K3VBr5 (No. 193); r2SCAN+U; largest site-resolved magnetic moment 2.63 Bohr magnetons; magnetization 0.00 T; lowest energy among non-FM spin configurations, referenced to FM -9 meV per magnetic atom
CuPt-ordered InGaAs2 (No. 160); HSE03; computed lowest direct bandgap 0.339 eV; vs experiment: Ga0.5In0.5As (alloy, F-43m): band gap 0.72 eV (polycrystal, 300 K, direct, n = 5e16 to 2.5e18 cm-3, photoconductivity)
CsPSe4 (No. 12); r2SCAN+rVV10; formation energy -0.51 eV atom⁻¹
Li2NiCrO4 (P2/m); r2SCAN+U; formation energy -1.97 eV atom⁻¹
LuPdGa (No. 189); r²SCAN; net magnetization 0.00 Bohr magnetons per atom
Ni3Sb2S2 (R-3c); r²SCAN; net magnetization 0.00 Bohr magnetons per atom
FeOCl-type TiNBr; r2SCAN+D3; formation energy -1.61 eV atom⁻¹
B2 ScRu; r²SCAN; mean atomic volume 16.3 A^3/atom; vs experiment: volume 16.43 Å³/atom (diffraction)